Simulation summary

Calculations on Na2MgN12 (P2/m) with hybrid DFT (HSE06) yield a calculated least direct gap of 4.98 eV.

Calculations on SbTeI (Pnma) with hybrid DFT (HSE06) yield a calculated least direct gap of 1.62 eV.

With hybrid DFT (HSE06), we obtain for PdRb2Se6 (P-4) a calculated least direct gap of 1.43 eV.

With r2SCAN+rVV10, we obtain for LiFeScSe3 (P6322) a calculated least direct gap of 0.67 eV.

Calculations on AuCsS (Cmcm) with hybrid DFT (HSE06) yield a calculated least direct gap of 2.97 eV.

With hybrid DFT (HSE06), we obtain for TmNaO2 (C2/c) (remark: 4f levels left out) a calculated least direct gap of 6.09 eV.

Calculations on NaBF4 (P-43m) with DFT (r2SCAN) yield a calculated least direct gap of 8.87 eV.

Calculations on TlLiCs2Cl6 (Fm-3m) with hybrid DFT (HSE06) yield a calculated least direct gap of 2.88 eV.

With hybrid DFT (HSE06), we obtain for ZnTe a calculated least direct gap of 2.32 eV. In experiments on it, the band gap is 2.26 eV (cubic, 300 K).

With hybrid DFT (HSE06), we obtain for RaGe2Br6 (P4/mmm) a calculated least direct gap of 1.22 eV.

With DFT (r2SCAN), we obtain for TaBiO4 (P2/c) a calculated least direct gap of 3.18 eV. As measured, TaBiO4 (P-1) has a band gap of 2.77 eV (powder, UV-visible diffuse reflectance).

Calculations on Lu2PbSrO6 (P21) with hybrid DFT (HSE06) yield a calculated least direct gap of 3.97 eV.

With hybrid DFT (HSE06), we obtain for Rb2KH2(BH4) (P3m1) a calculated least direct gap of 4.61 eV.

Calculations on Tm2S3 (P6322) with DFT (r2SCAN) (remark: 4f levels left out) yield a calculated least direct gap of 1.74 eV.

Calculations on SnHgTl2S4 (I-42m) with hybrid DFT (HSE06) yield a calculated least direct gap of 1.50 eV.

Calculations on TlPoF5 (P1) with DFT (r2SCAN) yield a calculated least direct gap of 4.58 eV.